First-principles data

* orthorhombic MnGa2SbO8 (space group Cmmm): optB86b-vdW+U N(E) within ~0.4 eV of EF 0.384 states/eV per atom, spin polarization near the Fermi level 51.18 %, largest atomic spin magnetic moment 2.935 μ_B
* monoclinic Ba2ZnAsN (space group P2_1/m), calculated at 300 K: r²SCAN+rVV10 a-axis phonon thermal conductivity κph 2.1 W/(m·K), LTC along the b-axis 3.5 W/(m·K), phonon thermal conductivity parallel to c 1.9 W/(m·K)
* orthorhombic MnSbO2(PO4) (space group Pbcn): hybrid DFT (HSE06) theoretical smallest direct gap 3.24 eV, theoretical SOC-corrected band gap 3.19 eV
* tetragonal Mg4Sn5 (space group I4/mmm): DFT (r2SCAN) enthalpy of formation 0.03 eV per atom
* ZrNbMoS5 (space group Pc): r²SCAN+rVV10 cell volume per atom 18.7 Å³ per atom
* tetragonal Ni4FeS4 (space group P4mm): DFT (r2SCAN) crystallographic density Dx 5.06 g/cm³, decomposition energy (negative if stable) 148 meV atom⁻¹, cohesive energy Ec 4.22 eV per atom, N(EF) 0.53 per eV per atom
* monoclinic In2TiTa2Se6 (space group C2/m): r²SCAN+rVV10 worst-axis resistivity scaling figure of merit ρ0 × λ 90.4 ×10⁻¹⁶ Ω m²
* monoclinic BaZnB2O5 (space group C2), calculated at 300 K: DFT (r2SCAN) phonon thermal conductivity 3.0 W/(m·K), lattice contribution to thermal conductivity in the isotopically pure limit 3.0 W/(m·K), lattice contribution to the thermal conductivity with 100 nm grains 2.2 W/(m·K), phononic thermal diffusivity 1.5 mm²/s, isochoric heat capacity per unit volume 2.05 MJ/(m³ K), mode-heat-capacity-weighted average anharmonic linewidth as a percentage of frequency 3.8
* monoclinic Cu2ZrTe2Se (space group C2/m): DFT (r2SCAN) m*h,b 0.15 m_e, m* of holes at 11° from the c-axis 0.86 m_e, effective hole mass along a direction tilted 11° from the normal to the b–c plane 1.5 m_e
* trigonal RbPtIrO6 (space group P312): DFT (r2SCAN) average Bader volume per Rb atom 27.5 Å^3, average Bader volume per Pt atom 12.4 Å^3, average Bader volume per Ir atom 11.0 Å^3, average Bader volume per O atom 15.1 Å^3
* orthorhombic La3SnO6 (space group Cmc2_1): HSE06 with spin–orbit coupling thermopower S (undoped, b direction, 300 K) 2 μV/K
* rhombohedral Rb3(CO3)F (space group R-3c), mobile holes (h⁺): HSE06 with spin–orbit coupling (remark: The holes are so heavy that they may hop rather than move in bands, which the calculation assumes) Seebeck coefficient at 300 K and a carrier concentration of 1e+18 cm⁻³ 714 μV/K, Seebeck coefficient at 300 K and a carrier concentration of 1e+19 cm⁻³ 516 μV/K, Seebeck coefficient at 300 K and a carrier concentration of 1e+20 cm⁻³ 319 μV/K, Seebeck coefficient at 300 K and a carrier concentration of 1e+21 cm⁻³ 127 μV/K
* P42/mnm IrO2(100) on Pn-3m SiC2N4(110), fit 2: r²SCAN+rVV10 with HSE06 band edges (remark: this method failed a lab check: a barrier's change between two metals on one substrate) n-type Schottky barrier 3.41 eV, p-type Schottky barrier 2.15 eV
* In0.3125Al0.6875As/AlAs0.5Sb0.5, coherently strained to (001)-oriented InP: HSE06 with spin–orbit coupling conduction-band edge of the second layer above that of the first layer 0.142 eV, valence-band edge of the first layer above that of the second layer -0.285 eV, theoretical band gap Eg of the first layer 1.709 eV, theoretical band gap Eg of the second layer 1.566 eV
* orthorhombic Pb3O4 (space group Pbam): DFT (PBEsol) (remark: without LO-TO splitting) highest-frequency Γ mode without LO–TO splitting 494 1/cm; vs experiment: Pb3O4 (minium, P42/mbc): highest zone-centre phonon 548 cm⁻¹ (powder, 295 K, micro-Raman)
* TmAu3 (space group Pmmn): DFT (r2SCAN) (remark: 4f levels left out) theoretical SOC-corrected band gap 0.00 eV
* orthorhombic SrCaMgSbAs (space group Cmc2_1), v_{Sb}, growth conditions giving the lowest defect formation energy: r²SCAN+rVV10 with HSE06 band edges energy of defect formation with the Fermi level at the gap centre 1.50 eV
* orthorhombic ZnSnSe2 (space group Pmn2_1): r²SCAN+rVV10 cell volume per atom 25.1 Å³ per atom
* orthorhombic Cr5RuRh6 (space group Immm): DFT (r2SCAN) theoretical VBM–CBM gap 0.00 eV
* hexagonal W3MoSe8 (space group P-6m2): r²SCAN+rVV10 rate of change of the top mode's frequency with pressure 2.0 cm-1/GPa, mode Grüneisen parameter of the highest-frequency phonon 0.22, lowest mode gamma of vibrations at 50 cm-1 or higher 0.2, bulk modulus (K) 39 GPa
* TaNi3Se4 (space group P-43m): DFT (r2SCAN) optical reflectivity R at 450 nm 34 %, optical reflectivity R at 550 nm 25 %, optical reflectivity R at 633 nm 19 %, optical reflectivity R at 650 nm 18 %
* triclinic C15H10ClNO (space group P-1): hybrid DFT (HSE06) theoretical VBM–CBM gap 4.01 eV
* ZrBe2C2 (space group P-3m1): DFT (r2SCAN) net magnetization 0.00 μB per atom
* monoclinic Y2TaNbN4O2 (space group Pm): PBEsol+DMFT largest lasting magnetic moment of any d shell in the paramagnetic regime 0.045 μ_B, largest instantaneous d-shell magnetic moment 1.479 μ_B
* CeSn3 (space group Pm-3m): HSE06+D3 enthalpy of formation -0.74 eV per atom; vs experiment: formation enthalpy -234.4 kJ/mol (powder, direct calorimetry)
* AcBi3S6 (space group P21/m), Mg on Ac's site: r²SCAN+rVV10 with HSE06 band edges zero-phonon transition energy for electron capture by the q = 0 defect 1.75 eV, relaxation energy E_rel (electron capture, initial charge 0) 0.71 eV, ⟨ħω⟩ (e⁻ capture, initial q = 0) 22 meV, classical electron capture barrier ΔEb (initial charge 0) 0.38 eV, Eem (radiative e⁻ capture, initial charge 0) 1.04 eV, emission linewidth at 300 K for electron capture by the 0 charge state 0.47 eV
* monoclinic MnPd2 (space group C2/m): DFT (r2SCAN) net magnetization 0.00 μB per atom
* monoclinic Sc2TiP3 (space group C2/m): DFT (r2SCAN) DOS at the Fermi level 0.37 per eV per atom
* orthorhombic NaLa(CO3)2 (space group Pmc2_1): DFT (r2SCAN) (remark: without LO-TO splitting) highest-frequency Γ mode without LO–TO splitting 1505 1/cm
* orthorhombic RbLuMnS3 (space group Cmcm): r²SCAN+rVV10 me* 2.90 m_e
* HfZr3 (space group Pmm2): DFT (r2SCAN) per-atom electron population of the occupied Hf(5d) states 3.0, mean energy of the filled hafnium 5d states measured from the Fermi level -1.62 eV, per-atom electron population of the occupied Zr(4d) states 3.1, mean energy of the filled zirconium 4d states measured from the Fermi level -1.61 eV
* monoclinic Rb5Li6B11O22 (space group C2): DFT (PBEsol) lattice parameter a 11.663 Å, b-axis length 7.138 Å, unit-cell edge length c 13.759 Å, ∠(a, c) 107.43 deg